Task: estimate the an estimate of Ce³⁺'s light (PBEsol ΔSCF and a learned potential's force constants) result for cubic yttrium hydride oxide in F-43m.
Answer: estimated Ce³⁺ Stokes shift 0.21 eV and estimated bandwidth of each component of the Ce³⁺ emission doublet at 300 K 256 meV